DFT-r2SCAN run on CmHSe (space group P-6m2) finished: atomic volume = 17.8 Å³/atom
DFT-PBEsol run on CaRuCdH₆ (space group Cm, #8), using the BaRuCdH₆ cell parameters finished: lowest zone-center optical phonon frequency (negative if imaginary) = 98.58 cm⁻¹, mean electronic dielectric constant ε∞ = 5.259, static refractive index n(0) averaged over directions = 2.293
r2SCAN with HSE06 band edges run on Zr₅Ti₇O₂₄ (space group Pc, #7), Ti vacancy defect, 2a site, fractional coordinates 0.35, 0.08, 0.75, growth limit where the defect forms most readily finished: E_form at the VBM (q = +4) = 1.42 eV, E_form at the VBM (q = +3) = 2.00 eV, E_form at the VBM (q = +1) = 4.38 eV, E_form at the VBM (q = 0) = 5.91 eV, E_form at the VBM (q = -1) = 7.99 eV, E_form at the VBM (q = -2) = 10.01 eV
DFT-PBEsol run on Cr₃W₆Mo₂ (space group C2/m, #12) finished: heat of formation = 0.09 eV atom⁻¹
DFT-r2SCAN run on ZrFe₄Pd (space group F4̄3m, #216) finished: intensity reflection coefficient at 450 nm = 54 %, intensity reflection coefficient at 550 nm = 63 %, intensity reflection coefficient at 633 nm = 62 %, intensity reflection coefficient at 650 nm = 62 %
DFT-r2SCAN run on TlAg₅F₆ (space group C2/m, #12) finished: E_hull = 33 meV per atom, atomization energy per atom = 3.08 eV atom⁻¹, density ρ = 7.76 g/cc, formation energy with SOC = -1.254 eV atom⁻¹
DFT-r2SCAN run on LiTaO₃ (space group P2₁3, #198) finished: calculated E_gap = 4.11 eV; vs observed: LiTaO3 (R3c): band gap 4.6 eV
r2SCAN+rVV10 run on chalcopyrite MgSnSb₂ finished: basal-plane hole effective mass = 0.42 m0, hole effective mass along [001] = 0.34 m0
DFT-r2SCAN run on Cs₂Rb₃UO₆ (space group C2/m, #12) finished: CBM effective mass = 4.60 m0
r2SCAN+rVV10 run on K₄CoP₂S₈ (space group P1̄, #2) finished: main component Vzz of the EFG tensor at Co = 9.80 ×10²¹ V/m², asymmetry parameter η of the Co EFG tensor = 0.43, Co quadrupolar coupling constant CQ (absolute value) = 99.5 MHz, maximum cobalt nuclear quadrupole resonance (NQR) frequency = 20.9 MHz, main component Vzz of the EFG tensor at P = -2.09 ×10²¹ V/m², asymmetry parameter η of the P EFG tensor = 0.94
DFT-HSE06 run on stannite Cu₂CdSnSe₄ finished: calculated largest energy gap near the Fermi level = 0.696 eV, calculated E_LUMO − E_HOMO = 0.696 eV; vs observed: band gap 0.96 eV
DFT-HSE06 run on K3CuSn2Si2 (space group Pmmn) finished: atomic volume = 31.8 Å³/atom
r2SCAN+U run on ilmenite-type MgMnO₃ finished: E_hull = 0.0 meV per atom, density ρ = 4.37 g/cc
r2SCAN+rVV10 shifted to the HSE06 gap run on PtP₂S₆ (space group C2, #5) finished: calculated absorption onset relative to the band gap = 0.25 eV, optical absorption edge at 10 μm⁻¹ (direct transitions only) = 2.30 eV, direct optical absorption coefficient α at λ = 589 nm = 0.00 per μm, ideal PCE at 0.5 μm absorber thickness (direct transitions only) = 16.8 %
DFT-r2SCAN run on Tl₂MoSe₄ (space group Pnma, #62) finished: density ρ = 6.15 g/cc, formation energy with respect to competing phases = 54 meV per atom, atomization energy per atom = 3.33 eV atom⁻¹
r2SCAN with HSE06 band edges run on crystalline AlTa on ZrO₂, with 7 interfacial O atoms per nm² (remark: a learned potential made the glass; doubtful) finished: φBp = 4.085 eV
DFT-r2SCAN run on Na₃AlB₄O₉ (space group P2₁/m, #11) finished: CBM effective mass = 0.58 m0
r2SCAN+SOC run on PdAl₃ (space group Pnma, #62), neutral Pd vacancy defect, Pd-rich limit, 32-atom supercell (remark: doubtful: it includes the strain energy of another functional's geometry) finished: formation energy = 2.75 eV
DFT-r2SCAN run on CuCoIrS4 (space group Imma) finished: imaginary dielectric function ε2 (interband only) at 3 eV = 9.0, imaginary dielectric function ε2 (interband only) at 5 eV = 5.3
HISS run on Nb₅IrRh₄ (space group P4/mmm, #123), (101) surface plane, 11.2 Å thick layer (remark: doubtful: it includes the strain energy of another functional's geometry) finished: surface energy σ = 2.71 J/m^2
DFT-HSE06 run on Cu₂HgGeTe₃Se (space group Cm, #8) finished: Nv*K* for holes (HSE06) = 0.9, minimum effective mass of holes over all directions at the HSE06 level = 0.18 m0, mh* in the heaviest direction (HSE06) = 0.72 m0, minimum same-k energy spacing between the topmost valence band and the next near the valence band maximum in HSE06 = 0.06 eV, assured hole Fermi surface complexity factor (HSE06) = 0.9, assured hole density-of-states effective mass (HSE06) = 0.33 m0
r2SCAN, against HSE06's band edges run on B-Ta₂O₅ (space group C2/c, #15), interstitial F finished: donor level below the CBM = 2.81 eV, energy separation between the deepest defect level and the nearest band edge = 1.88 eV, acceptor ionization energy = 1.88 eV
MACE-MPA-0 (machine-learned potential) run on SnPt3S8 (space group C2/m) (remark: doubtful: it includes the strain energy of another functional's geometry) finished: heat of formation = -0.34 eV atom⁻¹
DFT-r2SCAN run on CaPt2GaAl (space group I-4m2) finished: imaginary dielectric function ε2 (interband only) at 0.5 eV = 63, imaginary dielectric function ε2 (interband only) at 0.75 eV = 39, imaginary dielectric function ε2 (interband only) at 1 eV = 33, imaginary dielectric function ε2 (interband only) at 1.25 eV = 30, imaginary dielectric function ε2 (interband only) at 1.5 eV = 23, imaginary dielectric function ε2 (interband only) at 2 eV = 12
DFT-r2SCAN run on ordered Ta₀.₃₇₅Nb₀.₆₂₅N (space group P3m1, #156) finished: calculated E_gap = 0.00 eV
DFT-HSE06 run on LaMn₃Rh₄O₁₂ (space group R3̄, #148) finished: calculated E_gap = 2.46 eV
DFT-r2SCAN run on BaPd5Au7 (space group Imm2) finished: unscreened Drude ħω_p = 3.97 eV, minimum unscreened plasma energy over polarizations = 3.72 eV, −ε1/ε2 at 633 nm = 0.30, solar energy absorption of an opaque layer = 39 %, luminous transmittance T_lum for a 10 nm thin film = 32 %, hyperbolic bandwidth = 0.00 eV
r2SCAN+rVV10 run on AgP₁₅ (space group P1̄, #2) finished: modulus of rigidity = 22.5 GPa, Young's modulus E = 54.2 GPa, Poisson ratio (ν) = 0.21, density ρ = 2.93 g/cc, bulk modulus = 22.3 GPa, universal anisotropy index A^U = 3.1
DFT-r2SCAN run on YbCr2Al20 (space group Fd-3m) finished: occupation n_5d per Yb atom = 2.5, occupied Yb 5d band center relative to the Fermi level = -3.55 eV, occupation n_4f per Yb atom = 13.7, occupied Yb 4f band center relative to the Fermi level = -0.77 eV, occupation n_3d per Cr atom = 5.6, occupied Cr 3d band center relative to the Fermi level = -2.22 eV
r2SCAN+rVV10 run on NaClO₄·2H₂O (space group P1̄, #2) finished: main component Vzz of the EFG tensor at Na = -0.53 ×10²¹ V/m², asymmetry parameter η of the Na EFG tensor = 0.82, Na quadrupolar coupling constant CQ (absolute value) = 1.34 MHz, maximum sodium nuclear quadrupole resonance (NQR) frequency = 0.739 MHz, main component Vzz of the EFG tensor at Cl = 0.62 ×10²¹ V/m², asymmetry parameter η of the Cl EFG tensor = 0.76
r2SCAN+rVV10 run on EuLuAgTe3 (space group Cmcm) finished: 300 K effective density of valence-band states NV = 9.4e+20 cm^-3, splitting between the top valence band and the next same-spin band = 0.00 eV, separation of the valence-band edges of the two spin channels = 0.64 eV
r2SCAN+rVV10 run on 1L-MoSSe (S side down)/Tl(0001) interface finished: rigid work of separation = 0.515 J/m^2, monolayer–substrate separation = 3.04 Å, contact work function = 3.58 eV, E_vac(with sheet) − E_vac(without sheet) = 0.310 eV